PbS (space group P2_1/m, monoclinic), at 6 GPa by optB86b-vdW -> volume per atom 25.1 Å³/atom; vs experiment: PbS (Fm-3m) at ambient pressure: volume 26.15 Å³/atom (diffraction)
Cr2S4Ti (space group C2/m, monoclinic) by DFT (r2SCAN) -> C11 134 GPa, C12 37.9 GPa, C13 53.0 GPa, C22 166 GPa, C23 48.9 GPa, C33 168 GPa
BiGd5Ni2(001) surface (space group I4/mcm, tetragonal) by DFT (r2SCAN) -> r2SCAN E_ads(H2, molecular) -0.07 eV
MgO10P2Ti2 (space group P2_1/c, monoclinic), Cl incorporated on the O sublattice (ClO), 4e site (0.23, 0.16, 1.0) by r²SCAN with HSE06 band edges (remark: further charges may be stable) -> ZPL (h⁺ capture at q = 0) 3.68 eV, Franck–Condon shift for hole capture at charge 0 0.94 eV, mean phonon energy E_ph for capture of a hole by the 0 charge state 94 meV, lower-bound estimate of the Huang–Rhys parameter S for hole trapping in charge state 0 10.0, ΔE_b (classical, nonradiative hole capture, q = 0) 1.99 eV, emission maximum assuming radiative hole capture by a center of charge 0 2.74 eV
Mo8Ta (space group I4/mmm, tetragonal), shear strain of +0.75% between the [001] and [100] directions by hybrid DFT (HSE06) -> calculated VBM–CBM gap 0.00 eV
UO2(IO3)2 (space group P21/c) by DFT (r2SCAN) -> density-of-states mass of conduction electrons 26 m_0, 300 K effective density of conduction-band states N_C 3.4e+21 cm^-3, energy separation to the next conduction band 0.00 eV, effective mass (holes) 6.3 m_0, m_h* (DOS) 7.8 m_0, valence-band effective DOS at 300 K 5.5e+20 cm^-3
TiS2 (space group P63mc), electrons by r²SCAN with spin–orbit coupling (remark: The undoped crystal's own electrons and holes change the coefficient by 10 μV/K or more up to 10¹⁹ per cm³ at 300 K, up to 10²⁰ at 600 K and up to 10²¹ at 900 K, and the second set's often at heavier doping and lower temperature too. Those values, of which some even have their sign reversed, hang on the gap, and on giving electrons and holes the same relaxation time. r2SCAN usually makes a gap too narrow. HSE06 gives these bands a gap of 0.68 eV) -> thermopower at 300 K for a doping level of 1e+18 cm⁻³ -61 μV/K, thermopower at 300 K for a doping level of 1e+19 cm⁻³ -464 μV/K, thermopower at 300 K for a doping level of 1e+20 cm⁻³ -296 μV/K, thermopower at 300 K for a doping level of 1e+21 cm⁻³ -112 μV/K
P21/m Ta2Se3(10-1) on Fm-3m Li2Se(110) by r²SCAN+rVV10 with HSE06 band edges (remark: this method failed a lab check: a barrier's change between two metals on one substrate) -> n-type Schottky barrier 2.31 eV, p-type Schottky barrier 1.37 eV
BaMgO2 (space group Cmcm, orthorhombic) by r²SCAN shifted to the HSE06 gap -> photon energy hν at the 1 per micron onset of direct absorption 5.41 eV, calculated E_onset − E_g 0.73 eV, photon energy hν at the 10 per micron onset of direct absorption 6.02 eV, direct absorption coefficient at 589 nm 0.00 per μm, ideal PCE at 0.5 μm absorber thickness (direct transitions only) 0.0 %
IrPS (space group P2_13, cubic) by DFT (r2SCAN) -> one-dimensional r.m.s. amplitude of vibration of iridium atoms at 298 K 0.045 Å, one-dimensional r.m.s. amplitude of vibration of phosphorus atoms at 298 K 0.052 Å, one-dimensional r.m.s. amplitude of vibration of sulfur atoms at 298 K 0.054 Å
AlGa3P4 (space group I-42m, tetragonal) by DFT (r2SCAN) -> wavenumber of the highest-lying longitudinal polar phonon 463 cm-1
CeN4Pm2Sm (space group P2/m, monoclinic) by hybrid DFT (HSE06) (remark: 4f levels left out) -> calculated VBM–CBM gap 0.00 eV
Cl6Fr2NaV (space group Fm-3m, cubic) by r²SCAN+U+rVV10 -> position of the highest-frequency peak in the vanadium NQR spectrum 1.97 MHz, electric field gradient V_zz at Cl 9.97 ×10²¹ V/m², Cl-site field-gradient asymmetry parameter 0.20, size of the Cl NMR quadrupolar coupling C_Q 19.7 MHz, position of the highest-frequency peak in the chlorine NQR spectrum 9.92 MHz
F-43m BeTe(110) on P41212 SiO2(100) by r²SCAN+rVV10 with HSE06 band edges -> hole barrier from BeTe into SiO2 3.01 eV, electron barrier from SiO2 into BeTe -2.16 eV
C16H10N4O8Zn2(10-1) surface (space group P2_1/c, monoclinic), top layer 2 O (out of H2O4), then a half-occupied layer of C, H2O2 (out of H2O4) and CN by r²SCAN+rVV10 -> mean of the two principal surface stresses (tension positive) 0.0 N/m
Bi2LaPd(100) surface (space group P4/nmm, tetragonal) by r²SCAN+rVV10 -> surface energy 0.92 J m-2
AlCCl4CuO (space group P-1, triclinic), uniaxial strain ε = +0.5% along [100] by DFT (LDA) -> volume per atom 21.1 Å³/atom; vs experiment: unstrained AlCCl4CuO (P-1): volume 24.41 Å³/atom (298 K, diffraction)
Ag3BO3 (space group R-3c), B vacancy by r²SCAN with HSE06 band edges -> zero-phonon line for electron capture in charge state +1 1.27 eV, d_FC (electron capture, initial charge state +1) 0.43 eV, mean phonon energy ħω for electron capture at q = +1 65 meV, classical electron capture barrier for charge state +1 0.42 eV, photoluminescence peak energy for radiative recombination of a conduction-band electron with the defect in charge state +1 0.84 eV, emission FWHM at 300 K for electron capture in charge state +1 0.43 eV
Al4O7Sr (space group C2/c, monoclinic), uniaxial strain ε = +1% along [010] by DFT (r2SCAN) (remark: without LO-TO splitting) -> maximum zone-center phonon frequency (no LO-TO splitting) 955 cm-1
CsLi2Sb(100) surface (space group Pmmn, orthorhombic), 14.3 Å thick by PET-MAD-S 1.6 (machine-learned potential) -> surface energy 0.52 J m-2
RhZr5 (space group P4/mmm, tetragonal) by DFT (r2SCAN) -> number of electrons in occupied 4d states per Zr atom 3.1, occupied Zr 4d band center relative to the Fermi level -1.54 eV, number of electrons in occupied 4d states per Rh atom 8.3, occupied Rh 4d band center relative to the Fermi level -3.06 eV
Pd2Pt3Zn4(11-20) surface (space group P-3m1, trigonal), 8.5 Å thick by DFT (r2SCAN) -> mean NN distance 2.564 Å, distance between the top and bottom atomic planes of the slab 6.675 Å, shortest interatomic distance d_min 2.538 Å
Co2CuNi5 (space group Immm, orthorhombic) by DFT (r2SCAN) -> number of electrons in occupied 3d states per Co atom 7.7, occupied Co 3d band center relative to the Fermi level -2.99 eV, number of electrons in occupied 3d states per Ni atom 8.8, occupied Ni 3d band center relative to the Fermi level -2.26 eV, number of electrons in occupied 3d states per Cu atom 9.8, occupied Cu 3d band center relative to the Fermi level -2.90 eV
Na4La3CeS8 (space group R-3m) by r²SCAN+rVV10 shifted to the HSE06 gap -> RI at 589 nm (polarization ⊥ c) 2.16, n_c(589 nm) 2.05
Au2Fe3 (space group I4/mmm, tetragonal) by DFT (r2SCAN) -> log-log slope of magnetic moment versus volume 0.42, K 159 GPa
Cl2MgN2 (space group C2/m, monoclinic) by r²SCAN+rVV10 -> electron effective mass 2.50 m_0
Al2MgZr2 (space group P4/mbm, tetragonal) by DFT (r2SCAN) -> electronic DOS at the Fermi energy 0.26 per eV per atom
CuIr2Al4 (space group P4/mmm) by PET-OMat-S (machine-learned potential) -> formation enthalpy -0.60 eV per atom
Cu2Se (space group C2/m, monoclinic) by r²SCAN+rVV10 -> orbital-resolved DOS at E_F for Cu 3d (eV⁻¹ per Cu atom) 0.056, orbital-resolved DOS at E_F for Se 4p (eV⁻¹ per Se atom) 0.21
Br6CdCs2H2 (space group C2/m, monoclinic) by r²SCAN+rVV10 -> volume per atom 30.4 Å³/atom
Hf2In3Mg(110) surface (space group Cmmm, orthorhombic), top layer a half-occupied layer of In, then In and Hf by DFT (r2SCAN) -> surface energy 1.43 J m-2
PoSb2Se2 (space group R3m, rhombohedral) by r²SCAN+rVV10 -> average Bader volume of Sb 24.4 Å^3, average Bader volume of Po 37.9 Å^3, average Bader volume of Se 30.1 Å^3